First-principles data

TiCu6Al6 [Immm]; r2SCAN meta-GGA; C11: 241 GPa; C12: 67.0 GPa; C13: 86.3 GPa; C22: 287 GPa; C23: 59.6 GPa; C33: 265 GPa
orthorhombic Y$_{3}$WB$_{7}$ [Cmcm]; r2SCAN meta-GGA; mean net atomic charge of Y from Bader analysis: 1.64 e; mean net atomic charge of W from Bader analysis: 0.85 e; mean net atomic charge of B from Bader analysis: -0.82 e
Mg3Ag6Zn [P21/m]; r2SCAN meta-GGA; N(E$_{F}$): 0.27 per eV per atom
Ba2CeWO6 [P-1]; r2SCAN+U; closest W–O contact distance: 1.92 angstrom; closest Ce–O contact distance: 2.34 angstrom; closest Ba–O contact distance: 2.76 angstrom
cubic NbFe$_{2}$Si [Fm-3m]; RPA@PBEsol (remark: doubtful: it includes the strain energy of another functional's geometry); enthalpy of formation: -0.29 eV/atom
Wadsley–Roth Nb$_{12}$WO$_{33}$, biaxial ε$_{∥}$ = +0.5%, (100) plane; HSE06 hybrid DFT; theoretical bandgap energy: 3.48 eV
tetragonal ordered In$_{0.5}$Al$_{0.5}$P$_{0.5}$Sb$_{0.5}$ [P-4m2]; SG4; volume per atom: 26.8 Å^3/atom
monoclinic Cs$_{2}$Hg(NO$_{3}$)$_{2}$ [C2/m]; r2SCAN meta-GGA; density of states effective mass for electrons: 1.7 m₀; 300 K effective density of conduction-band states N$_{C}$: 5.6e+19 per cm³; energy separation to the next conduction band: 0.47 eV; hole effective mass m$_{h}$*: 3.3 m₀; hole DOS effective mass: 7.5 m₀; valence-band effective DOS at 300 K: 5.2e+20 per cm³
P-3m1 MgI2(01-11) on I4/mmm Pr2O2Te(102); r2SCAN+rVV10 with HSE06 band edges (remark: 4f levels left out); VBO (MgI$_{2}$ relative to Pr$_{2}$O$_{2}$Te): -2.69 eV; CBO (MgI$_{2}$ relative to Pr$_{2}$O$_{2}$Te): -0.803 eV
As$_{26}$Ge$_{20}$Se$_{54}$ glass; r2SCAN+rVV10 (remark: a learned potential made the glass; this method failed its lab check; its conductivities tend to be low); κ$_{AF}$ at 100 K: 0.129 W m-1 K-1; κ$_{AF}$ at 150 K: 0.138 W m-1 K-1; κ$_{AF}$ at 200 K: 0.142 W m-1 K-1; κ$_{AF}$ at 250 K: 0.145 W m-1 K-1; κ$_{AF}$ at 400 K: 0.147 W m-1 K-1; κ$_{AF}$ at 500 K: 0.148 W m-1 K-1
tetragonal ZnSnSb$_{2}$ [I-42d], temperature: 300; Boltzmann equation in r2SCAN+rVV10; orientation-averaged phonon thermal conductivity at 300 K from r²SCAN Boltzmann transport calculations: 12.41 W m-1 K-1; lattice thermal conductivity along the least conductive direction at 300 K (BTE, r2SCAN): 11.99 W m-1 K-1; anisotropy factor κ$_{lat}$(max)/κ$_{lat}$(min) at T = 300 K from the BTE with the r2SCAN meta-GGA: 1.05; mean relative phonon linewidth at 300 K (BTE, r2SCAN): 0.82 %; wave-like tunneling fraction of the lattice thermal conductivity at 300 K from the Boltzmann transport equation with r2SCAN: 1.42 %; vs measured: thermal conductivity 4.1 W/(m K) (polycrystal, 85% dense, 295 K, less the electrons' part, laser flash)
monoclinic SrBiCuSe$_{3}$ [P2$_{1}$/m], neutral vacancy on the copper sublattice, Cu-rich growth conditions; r2SCAN+rVV10; formation energy: 0.14 eV
(101)-oriented orthorhombic UFeSi surface [Pnma], U-terminated, with USi beneath; r2SCAN meta-GGA; sphere-integrated magnetic moment of the topmost uranium atoms: 2.42 Bohr magnetons; sphere-integrated magnetic moment of the topmost iron atoms: 1.05 Bohr magnetons
(121)-oriented orthorhombic Y$_{2}$ZnS$_{4}$ surface [Pnma], terminated by half a layer of S, with S, half a layer of S and S beneath; r2SCAN meta-GGA; displacement of surface sulfur atoms away from the middle of the slab: -0.08 angstrom
C4H10Bi [P21/c]; r2SCAN+rVV10; splitting of the top two valence bands: 0.43 eV
tetragonal HfTa$_{2}$Si$_{2}$ [P4/mbm]; r2SCAN meta-GGA; ⟨ε$_{2}$^inter⟩ (800–2500 nm): 40
orthorhombic CdSeO$_{4}$ [Pmn2$_{1}$]; r2SCAN meta-GGA; volume per atom: 13.5 Å^3/atom
YRu2 [P63/mmc], (10-10) surface, 9.0 Å film; r2SCAN+SOC (remark: doubtful: it includes the strain energy of another functional's geometry); surface energy γ: 1.99 J/m2
orthorhombic La$_{2}$HfN [Immm]; r2SCAN meta-GGA; DOS near E$_{F}$ (about ±0.2 eV): 0.719 states/eV per atom; Fermi velocity averaged over the Fermi surface: 3.429 10⁵ m/s
ZnGeP$_{2}$ (110) [I-42d] covered by RuO$_{2}$ (100) [P4$_{2}$/mnm]; r2SCAN+rVV10 with HSE06 band edges (remark: this method failed a lab check: a barrier's change between two metals on one substrate); n-type Schottky barrier: 0.95 eV; p-type Schottky barrier: 0.91 eV
Pd4CuTe [Cmcm]; r2SCAN meta-GGA; Pd 4d partial density of states at the Fermi level per eV per Pd atom: 0.53; Cu 3d partial density of states at the Fermi level per eV per Cu atom: 0.23; Te 5s partial density of states at the Fermi level per eV per Te atom: 0.067; Te 5p partial density of states at the Fermi level per eV per Te atom: 0.85
Ag2AlSnTe4 [I-4]; r2SCAN+rVV10; bulk modulus of elasticity: 43.6 GPa
rhombohedral Sc$_{2}$(CN$_{2}$)$_{3}$ [R-3c], silicon atom occupying a nitrogen lattice site; r2SCAN with HSE06 band edges (remark: further charges may be stable); ε(3+/+) − E$_{v}$: 2.30 eV; E$_{c}$ − ε(3+/+): 2.37 eV; ε(+/0) − E$_{v}$: 2.63 eV; donor ionization energy (+/0): 2.04 eV; acceptor ionization energy (0/−): 2.92 eV; E$_{c}$ − ε(0/−): 1.75 eV
TiAl3-type TaNi$_{3}$, biaxial ε$_{∥}$ = -2.4%, (100) plane; EAM (force field); lowest q = 0 optical phonon frequency ν$_{opt}$ (minus sign if imaginary): 182.3 cm^-1
monoclinic Rb$_{6}$Au$_{2}$OBr$_{2}$ [C2/m]; r2SCAN+rVV10; Br NQCC (absolute value): 12.9 MHz; Br NQR frequency ν$_{NQR}$ (highest line): 6.45 MHz
triclinic Sr$_{3}$Fe$_{3}$N$_{5}$ [P-1]; HSE06 hybrid DFT; theoretical min. direct gap: 2.11 eV
orthorhombic HfTi$_{2}$N$_{2}$ [Immm]; HISS; lowest q = 0 optical phonon frequency ν$_{opt}$ (minus sign if imaginary): 156.4 cm^-1
orthorhombic TiMoCo$_{6}$ [Pmm2]; r2SCAN meta-GGA; Ti 3d partial density of states at the Fermi level per eV per Ti atom: 0.63; Mo 4d partial density of states at the Fermi level per eV per Mo atom: 0.70; Co 3d partial density of states at the Fermi level per eV per Co atom: 0.68
cubic FeCo$_{2}$Pb [Fm-3m]; BEEF-vdW; elastic modulus C$_{12}$: 110.7 GPa; elastic modulus C$_{44}$: 58.03 GPa; highest spin moment of any atom: 3.000 Bohr magnetons; Poisson's ratio (Voigt–Reuss–Hill average): 0.352; longitudinal wave velocity of the polycrystalline aggregate: 4.117 km s⁻¹; polycrystalline transverse sound velocity: 1.969 km s⁻¹
tetragonal ZrO$_{2}$; DFT (PBEsol) (remark: doubtful); hole effective mass m$_{h}$* harmonically averaged over directions: 1.556 m₀
tetragonal KCd$_{2}$GaO$_{4}$ [I-42m]; r2SCAN meta-GGA; density of states effective mass for electrons: 0.22 m₀; 300 K effective density of conduction-band states N$_{C}$: 2.7e+18 per cm³; energy separation to the next conduction band: 4.97 eV; hole effective mass m$_{h}$*: 1.6 m₀; hole DOS effective mass: 4.2 m₀; valence-band effective DOS at 300 K: 2.2e+20 per cm³
tetragonal Nb$_{3}$Se [P4$_{2}$/nbc], spin polarisation off; r2SCAN meta-GGA; ρ: 8.56 g/cm^3; energy of cohesion: 5.80 eV/atom; electronic DOS g(E$_{F}$): 0.526 per eV per atom